Calculated properties

compound	space group	system	method	remark	result	measured
C₁₄H₁₉N₂O₂	Cc	-	r2SCAN+rVV10	-	per-atom electron population of the occupied C(2p) states 2.8; centre of gravity of the occupied C 2p states with respect to the top of the valence band -5.64 eV; per-atom electron population of the occupied H(1s) states 0.6; centre of gravity of the occupied H 1s states with respect to the top of the valence band -5.86 eV; per-atom electron population of the occupied O(2p) states 4.6; centre of gravity of the occupied O 2p states with respect to the top of the valence band -4.04 eV	-
8-manganese tetraphosphide	-	-	r2SCAN with spin–orbit coupling	-	E_g (r2SCAN+SOC) 0.72 eV	band gap 0.28 eV (monoclinic 8-layer (8L), single crystal, thermal gap, twice the resistivity activation energy, resistivity vs temperature)
YCu2As2	P-3m1	-	r2SCAN	-	V/N 18.6 Å^3/atom	-
α-quartz SiO2	P3221	Hf on Si's site next to a vacancy of Si	HSE06	Hf_Si–v_Si can rearrange into a lower defect	binding energy E_b (positive means attraction) for (Hf_Si-V_Si)⁰ formed from Hf_Si⁰ + V_Si⁰ 2.41 eV	-
Mg3IrSn3	P63/mmc	-	r2SCAN	-	hyperbolic bandwidth 0.00 eV; avg. Im ε_inter for λ from 800 to 2500 nm 48	-
K₃NaCu₂F₉	P-3m1	-	r2SCAN	-	magnitude of the Cu quadrupole coupling constant 72.5 MHz; highest pure quadrupole resonance frequency of copper 36.3 MHz	-
Bi₄SnTe₇	P-3m1	electrons in the conduction band	HSE06 with spin–orbit coupling	-	Seebeck coefficient α for a doping density of 1e+18/cm³ at 300 K 34 μV/K; Seebeck coefficient α for a doping density of 1e+19/cm³ at 300 K -114 μV/K; Seebeck coefficient α for a doping density of 1e+20/cm³ at 300 K -56 μV/K	-
C₂H₃CuN₄	P2₁/c	hole carriers	HSE06 with spin–orbit coupling	-	maximum S²σ/τ at 300 K 15 ×10¹⁰ W/(m K² s); maximum S²σ/τ at 600 K 18 ×10¹⁰ W/(m K² s); maximum S²σ/τ at 900 K 16 ×10¹⁰ W/(m K² s)	-
Cs₄KReO₆	C2/m	-	r2SCAN	-	electric field gradient V_zz at K -6.95 ×10²¹ V/m²; quadrupole asymmetry parameter for potassium 0.72; magnitude of the K quadrupole coupling constant 10.1 MHz; highest pure quadrupole resonance frequency of potassium 5.49 MHz; electric field gradient V_zz at Re 2.80 ×10²¹ V/m²; quadrupole asymmetry parameter for rhenium 0.26	-
BaMnAl₄	Pmma	-	r2SCAN	-	ρλ product along the least favorable axis 207 ×10⁻¹⁶ Ω m²	-
Sr₂Sc₂O₅	C2/m	electrons in the conduction band	r2SCAN with spin–orbit coupling	-	Seebeck coefficient α for a doping density of 1e+18/cm³ at 900 K -705 μV/K; Seebeck coefficient α for a doping density of 1e+19/cm³ at 900 K -507 μV/K; Seebeck coefficient α for a doping density of 1e+20/cm³ at 900 K -312 μV/K; Seebeck coefficient α for a doping density of 1e+21/cm³ at 900 K -145 μV/K	-
AcAlIrO6	P312	-	HSE06	-	calculated smallest valence-to-conduction band separation at the same k-point 1.95 eV	-
MgGa₂HfO₆	R3	-1.2% uniaxial strain parallel to [11-20]	PBEsol	-	low-frequency dielectric constant 15.7	-
Tl₃NpI₈	C222	-	r2SCAN+U	-	m(Np) 3.20 μB	-
Sr2AgIn6	C2/m	-	r2SCAN	-	plasma frequency ω_p 4.88 eV; Fermi velocity v_F (rms) 8.81 ×10⁵ m/s; ρλ 19.1 ×10⁻¹⁶ Ω m²; ω_p,min 4.27 eV; max. plasma freq. 5.27 eV; ρλ product along the best axis 17.2 ×10⁻¹⁶ Ω m²	-
BaHf₂F₁₁	Ibam	-	r2SCAN	-	magnetic polarization J 0.047 T; spin polarization ratio at the Fermi level -100 %	-
Se₃Te₂	Cc	(001) biaxial strain, ε_∥ = +3.6%, ε_⊥ = 0	PBEsol+D3	-	calculated minimum vertical band gap 0.918 eV	Te0.4Se0.6 (alloy, P3121): band gap 1.25 eV (film, transmittance and reflectance)
NaSc(CN₂)₂	Pbcn	-	r2SCAN	-	formation energy from the elements -0.84 eV/atom	-
SnZr₃STe₇	P3m1	(0001) biaxial strain, ε_∥ = -3.6%, ε_⊥ = 0	r2SCAN+rVV10	-	mean nearest-neighbor separation 2.828 Å; shortest Sn nearest-neighbour distance 2.884 Å; maximum first-shell Sn–neighbour separation r_max 2.884 Å	-
Ca₃PtIn₃Ge₂	P-62m	-	r2SCAN	-	C11 119 GPa; C12 31.5 GPa; C13 46.5 GPa; C33 112 GPa; C44 54.9 GPa	-
cubic AlAs(100) covered by cubic GaAs(100), fit 2	-	-	r2SCAN+rVV10	this method missed its lab check	E_c(GaAs) - E_c(AlAs) -0.20 eV	the interface of GaAs with AlAs: conduction band offset 0.29 eV (AlAs's edge is the higher, 300 K)
Pd₆Pt₂Ge	P-1	-	r2SCAN	-	average partial charge on palladium by Bader partitioning -0.02 e; average partial charge on platinum by Bader partitioning -0.26 e; average partial charge on germanium by Bader partitioning 0.64 e	-
wurtzite ZnO	P63mc	Mg on Zn's site next to N on O's site	r2SCAN	the host may rearrange around Mg_Zn–N_O(+3)	metastable (3+/2+) defect level above the top of the valence band -0.18 eV	-
BaSnTe₃	C2/m	-	r2SCAN+rVV10	-	electric field gradient V_zz at Ba 6.41 ×10²¹ V/m²; quadrupole asymmetry parameter for barium 0.08; magnitude of the Ba quadrupole coupling constant 36.6 MHz; highest pure quadrupole resonance frequency of barium 18.3 MHz; electric field gradient V_zz at Sn -7.94 ×10²¹ V/m²; quadrupole asymmetry parameter for tin 0.96	-